First-principles data

Compound; Symmetry; System; Functional; Remark; Result; measured
Al2 Ge2 La1; #164; under uniaxial strain of +2% in the [0001] direction, other dimensions fixed; r²SCAN; -; "D(E) averaged from about 0.2 eV below to about 0.2 eV above E_F 0.359 states/eV per atom; Drude ħω_p (rms average over x, y and z) 4.302 eV; ħω_p,ab 5.078 eV; bare c-axis plasma frequency ω_p,c 1.984 eV; direction-averaged resistivity scaling figure of merit (ρ_0λ) 18.55 10⁻¹⁶ Ω m²; in-plane ρ_0 × λ (⊥ c) 13.60 10⁻¹⁶ Ω m²"; -
Al1 Ru1 Ti2; #156; -; PBE+rVV10L; -; "D(E) averaged from about 0.2 eV below to about 0.2 eV above E_F 0.856 states/eV per atom; average band velocity magnitude at E_F 2.566 10⁵ m/s"; -
Ti1 W4; #166; -; WC; -; D(E) averaged from about 0.2 eV below to about 0.2 eV above E_F 0.439 states/eV per atom; -
alpha-tin; #227; +0.8% (110) biaxial strain; GGA-PBEsol; -; "D(E) averaged from about 0.2 eV below to about 0.2 eV above E_F 0.076 states/eV per atom; G_VRH 21.79 GPa; E_Hill 55.33 GPa; energy difference ΔE with respect to the unstrained lattice 0.824 meV per atom; ⟨σ_∥⟩ (tension positive) 0.593 GPa; ν (Hill average) 0.270"; "unstrained Sn (beta (white tin), I41/amd): Poisson's ratio 0.33; unstrained Sn (tetragonal (white tin), I41/amd): Young's modulus 53 GPa; unstrained Sn (tetragonal, I41/amd): shear modulus 18.4 GPa"
alpha-Ti; P63/mmc; +0.8% biaxial strain in the (0001) plane; WC; -; "D(E) averaged from about 0.2 eV below to about 0.2 eV above E_F 1.062 states/eV per atom; average band velocity magnitude at E_F 2.768 10⁵ m/s; energy difference ΔE with respect to the unstrained lattice 1.418 meV per atom; ⟨σ_∥⟩ (tension positive) 1.680 GPa"; -
1T-tantalum disulfide; -; nanosheet, layer count 4; PBE+D3(BJ); -; D(E) averaged from about 0.2 eV below to about 0.2 eV above E_F 0.487 states/eV per atom; -
Si1 Ta3; #223; in the unit cell of V3Si; GGA-PBEsol; -; D(E) averaged from about 0.2 eV below to about 0.2 eV above E_F 0.716 states/eV per atom; -
Li; Im-3m; -2.25% biaxial strain in the (111) plane; r²SCAN; -; "D(E) averaged from about 0.2 eV below to about 0.2 eV above E_F 0.438 states/eV per atom; average band velocity magnitude at E_F 9.215 10⁵ m/s; Drude ħω_p (rms average over x, y and z) 7.033 eV; ħω_p,ab 7.075 eV; bare c-axis plasma frequency ω_p,c 6.947 eV; direction-averaged resistivity scaling figure of merit (ρ_0λ) 9.448 10⁻¹⁶ Ω m²"; unstrained Li (Im-3m): plasma energy 6.4 eV (Drude fit to optical data), plasma energy 6.4 eV (by fitting optical data)
1T-lithium titanium disulfide; #164; +1.6% (11-20) biaxial strain; GGA-PBE; -; "D(E) averaged from about 0.2 eV below to about 0.2 eV above E_F 0.547 states/eV per atom; average band velocity magnitude at E_F 3.475 10⁵ m/s; Drude ħω_p (rms average over x, y and z) 3.599 eV; direction-averaged resistivity scaling figure of merit (ρ_0λ) 15.18 10⁻¹⁶ Ω m²; energy difference ΔE with respect to the unstrained lattice 3.812 meV per atom; ⟨σ_∥⟩ (tension positive) 2.184 GPa"; -
molybdenum (Mo); -; -; r²SCAN; -; "D(E) averaged from about 0.2 eV below to about 0.2 eV above E_F 0.565 states/eV per atom; average band velocity magnitude at E_F 8.281 10⁵ m/s; Drude ħω_p (rms average over x, y and z) 8.665 eV; direction-averaged resistivity scaling figure of merit (ρ_0λ) 6.246 10⁻¹⁶ Ω m²"; "plasma energy 5.78 eV (from infrared Drude fit, optical); Mo (Im-3m): product of resistivity and mean free path 7.7 10⁻¹⁶ Ω m² (film, 295 K, by Fuchs' model, Fuchs-Sondheimer fit of resistivity against thickness)"
Cu2 La1; #191; -; DFT-LDA; -; "D(E) averaged from about 0.2 eV below to about 0.2 eV above E_F 0.598 states/eV per atom; average band velocity magnitude at E_F 5.476 10⁵ m/s; G_VRH 20.46 GPa; E_Hill 56.74 GPa; single-crystal elastic constant C11 128.6 GPa; single-crystal elastic constant C12 96.86 GPa"; -
Ca1 Cu1 O2; #123; +1% (100) biaxial strain; PBE+D3(BJ); -; "D(E) averaged from about 0.2 eV below to about 0.2 eV above E_F 0.180 states/eV per atom; average band velocity magnitude at E_F 6.572 10⁵ m/s; energy difference ΔE with respect to the unstrained lattice 1.109 meV per atom"; -
As1 Ba2 O6 Ta1; #123; -; DFT-LDA; -; D(E) averaged from about 0.2 eV below to about 0.2 eV above E_F 0.053 states/eV per atom; -
lanthanum monotelluride (LaTe); #194; -; rSCAN; doubtful; D(E) averaged from about 0.2 eV below to about 0.2 eV above E_F 0.706 states/eV per atom; -
cubic zirconium nitride; -; 4 GPa; r²SCAN; -; "D(E) averaged from about 0.2 eV below to about 0.2 eV above E_F 0.318 states/eV per atom; average band velocity magnitude at E_F 10.61 10⁵ m/s; Drude ħω_p (rms average over x, y and z) 9.013 eV; direction-averaged resistivity scaling figure of merit (ρ_0λ) 6.609 10⁻¹⁶ Ω m²"; ZrN (Fm-3m): plasma energy 8.08 eV (film, Drude-Lorentz fit to a published dielectric function)
Mo1 Pt2; #71; (0 0 1) surface plane, t_film = 8.3 Å; optB88-vdW; -; D(E) averaged from about 0.2 eV below to about 0.2 eV above E_F 0.913 states/eV per atom; -
Ge2 Si2 Ta1 W1; #123; -; r²SCAN; -; "D(E) averaged from about 0.2 eV below to about 0.2 eV above E_F 0.222 states/eV per atom; G_VRH 161.1 GPa; E_Hill 378.1 GPa; single-crystal elastic constant C11 330.7 GPa; single-crystal elastic constant C12 132.8 GPa; single-crystal elastic constant C13 95.52 GPa"; -
Co1 Mn2 Ni1; #123; -; DFT-LDA; -; "D(E) averaged from about 0.2 eV below to about 0.2 eV above E_F 0.999 states/eV per atom; average band velocity magnitude at E_F 2.437 10⁵ m/s; spin polarisation of the electronic states near the Fermi level 34.07 %; largest on-site spin moment 3.138 μ_B"; -
cobalt(II) telluride (CoTe); #194; -; vdW-DF-cx; doubtful; "D(E) averaged from about 0.2 eV below to about 0.2 eV above E_F 0.894 states/eV per atom; average band velocity magnitude at E_F 3.048 10⁵ m/s"; -
Ti2RuAl5; P4/mmm; on the lattice of W2RuAl5; GGA-PBE; -; D(E) averaged from about 0.2 eV below to about 0.2 eV above E_F 0.813 states/eV per atom; -
PtTe; P-6m2; on the lattice of ZrTe; r²SCAN; -; "D(E) averaged from about 0.2 eV below to about 0.2 eV above E_F 0.676 states/eV per atom; average band velocity magnitude at E_F 5.138 10⁵ m/s; Drude ħω_p (rms average over x, y and z) 5.950 eV; ħω_p,ab 5.684 eV; bare c-axis plasma frequency ω_p,c 6.449 eV; direction-averaged resistivity scaling figure of merit (ρ_0λ) 9.567 10⁻¹⁶ Ω m²"; -
Rh1 Ti1; #123; under biaxial strain of +3.6% in the (001) plane, other dimensions fixed; PW91; -; "D(E) averaged from about 0.2 eV below to about 0.2 eV above E_F 1.400 states/eV per atom; average band velocity magnitude at E_F 3.203 10⁵ m/s; energy difference ΔE with respect to the unstrained lattice 41.09 meV per atom; ⟨σ_∥⟩ (tension positive) 11.64 GPa"; -
Au2 Ba1; #191; -0.5% (10-10) biaxial strain; r²SCAN; -; "D(E) averaged from about 0.2 eV below to about 0.2 eV above E_F 0.317 states/eV per atom; average band velocity magnitude at E_F 6.273 10⁵ m/s; Drude ħω_p (rms average over x, y and z) 4.161 eV; direction-averaged resistivity scaling figure of merit (ρ_0λ) 24.53 10⁻¹⁶ Ω m²; energy difference ΔE with respect to the unstrained lattice 0.260 meV per atom; ⟨σ_∥⟩ (tension positive) -0.289 GPa"; -
fluorite-type lanthanum dihydride; -; 10 GPa; GGA-PBE; -; "D(E) averaged from about 0.2 eV below to about 0.2 eV above E_F 0.286 states/eV per atom; average band velocity magnitude at E_F 5.523 10⁵ m/s"; -